First-principles data

DFT-r2SCAN run on rhombohedral Sc2Ni3Ge [R-3m] finished: volume = 14.1 Å³ per atom
r2SCAN+rVV10 run on monoclinic Bi2NbO5 [P21/c] finished: volume = 15.1 Å³ per atom
r2SCAN+rVV10 run on K2CaCdBi2 [Ibam] finished: volume = 36.3 Å³ per atom
HSE06+D3 run on rhombohedral Sb2TeS2 [R-3m] finished: volume = 25.6 Å³ per atom
r2SCAN+D3(BJ)+SOC run on orthorhombic CCl3F [Pnma] finished: volume = 22.5 Å³ per atom
DFT-r2SCAN run on tetragonal Rh2NbIn [I4/mmm] finished: volume = 16.0 Å³ per atom
TM run on rhombohedral VO [R-3m] finished: volume = 8.9 Å³ per atom [experiment: VO (Fm-3m): volume = 8.57 Å³/atom (diffraction)]
r2SCAN+rVV10 run on monoclinic Tl3YPu2Se6 [C2/m] finished: volume = 29.4 Å³ per atom
DFT-PBEsol run on rhombohedral beta-CuCNS, uniaxial strain ∥ [11-20]: -1% finished: volume = 16.5 Å³ per atom [experiment: unstrained CuCNS (Pbca): volume = 16.53 Å³/atom (diffraction)]
vdW-DF2 run on orthorhombic Sc2HfS4 [Cmmm] finished: volume = 21.3 Å³ per atom
PET-OMat-S (machine-learned potential) run on tetragonal YCr2Si2 [I4/mmm], +1% equibiaxial strain in (001) finished: volume = 16.3 Å³ per atom
DFT-r2SCAN run on Zr6AlSi [P-6m2] finished: volume = 20.5 Å³ per atom
DFT-r2SCAN run on orthorhombic MgZnZrO4 [Imma] finished: volume = 11.7 Å³ per atom
DFT-r2SCAN run on Rb3CoO2 [Pnma] finished: volume = 24.4 Å³ per atom [experiment: volume = 24.55 Å³/atom (diffraction)]
DFT-HSE06 run on triclinic LiSe [P-1] finished: volume = 21.1 Å³ per atom
DFT-PBEsol run on rhombohedral LaNiCuGa [R3m], uniaxial strain ∥ [1-100]: -3% finished: volume = 18.1 Å³ per atom
r2SCAN+rVV10 run on triclinic C14H18Ag2I4N2 [P-1] finished: volume = 13.1 Å³ per atom [experiment: volume = 13.71 Å³/atom (298 K, diffraction)]
DFT-r2SCAN run on YScGa3 [Cmcm] finished: volume = 20.6 Å³ per atom
DFT (LDA) run on tetragonal HfS [I41md] finished: volume = 16.3 Å³ per atom
r2SCAN+D3(BJ)-ATM run on tetragonal Na2GeMoN4 [I-4], uniaxial strain ∥ [001]: +1.6% finished: volume = 14.0 Å³ per atom
DFT-r2SCAN run on orthorhombic Ti3AlN [Cmcm] finished: volume = 13.8 Å³ per atom
DFT-PBEsol run on Sc3InY2N6 [Pmmm] finished: volume = 12.5 Å³ per atom
PET-OMat-S (machine-learned potential) run on cubic Ba2CoSeO6 [Fm-3m] finished: volume = 13.2 Å³ per atom
DFT-r2SCAN run on hexagonal Ba2Mg6Ge3 [P-62m] finished: volume = 26.3 Å³ per atom
DFT-PBEsol run on hexagonal YZn3P3 [P63/mmc] finished: volume = 18.8 Å³ per atom
DFT-r2SCAN run on tetragonal Ti2W [I4/mmm] finished: volume = 16.6 Å³ per atom
DFT-PBEsol run on cubic Ga4As3N [Pm-3m] finished: volume = 16.7 Å³ per atom
DFT-r2SCAN run on RaSrCu2O4 [P4/mmm] finished: volume = 14.6 Å³ per atom
SG4 run on rhombohedral Sc4PtNi2Al [R-3m], -1.5% equibiaxial strain in (0001) finished: volume = 16.6 Å³ per atom
MACE-MPA-0 (machine-learned potential) run on orthorhombic MoWPt2Pd2 [Pmm2] finished: volume = 15.3 Å³ per atom
DFT-r2SCAN run on BaLaC4 [C2/m] finished: volume = 19.6 Å³ per atom
MACE-MPA-0 (machine-learned potential) run on B4NP3 [P3m1] finished: volume = 10.4 Å³ per atom